- Y2RhGa3 in Cm: HSE06 (remark: doubtful: it includes the strain energy of another functional's geometry) enthalpy of formation -0.89 eV/atom
- GaNaSi3O8 in P-1: r2SCAN distance to the convex hull 1 meV per atom, atomization energy per atom 5.89 eV/atom, density 3.01 g/cc
- indium selenide (In6Se7) in P2_1/m: HSE06 average volume per atom 26.4 Å³ per atom; vs measured: In6Se7 (P21): volume 25.55 Å³/atom (diffraction)
- Bi15Ba8PO48 in P312, gap: HSE06, wavelength: 589, thickness: 500: HSE06 (with r²SCAN's spin-orbit coupling added) theoretical electronic band gap Eg with SOC included 2.34 eV, theoretical difference between the minimum direct and fundamental band gaps including spin–orbit coupling 0.03 eV
- Ca2Pt2ZnAl in Ibam: r2SCAN DOS at the Fermi level (SOC included) 0.40 per eV per atom, cohesive energy with SOC 4.15 eV/atom
- barium lead zirconium oxide (Ba2PbZrO6) in Fm-3m: r2SCAN density-of-states mass of conduction electrons 0.79 m_0, Nc at 300 K 1.8e+19 cm^-3, energy offset of the second conduction band from the first 2.71 eV, effective mass of holes 2.0 m_0, valence-band density-of-states effective mass 7.2 m_0, effective valence band density of states (300 K) 4.9e+20 cm^-3
- Ac3CuGa2O9 in P-3m1: r2SCAN average volume per atom 12.2 Å³ per atom
- Al3AuPtNiZr3 in P-6: r2SCAN average Bader volume of Zr 14.2 Å³, average Bader volume of Ni 25.3 Å³, average Bader volume of Pt 29.9 Å³, average Bader volume of Au 29.4 Å³, average Bader volume of Al 9.8 Å³
- NiHI3 in P-1: r²SCAN+U+rVV10 distance to the convex hull 41 meV per atom, density 5.18 g/cc, SOC-corrected formation energy -0.115 eV/atom
- manganese titanium selenide (Mn3TiSe6) in R3: HSE06 theoretical band gap Eg 0.00 eV
- Hf-Ni-In-Bi compound Hf2Ni2InBi in I-42d, for T = 300 K: r2SCAN a-axis lattice thermal conductivity of a single 100 nm grain 7.3 W/m·K, grain-interior phonon thermal conductivity parallel to b at 100 nm grain size 7.3 W/m·K, intragrain lattice thermal conductivity along c for a grain size of 100 nm 6.3 W/m·K
- Rb2TlTaSe4 in I-42m: DD-r²SCANH theoretical band gap Eg 3.77 eV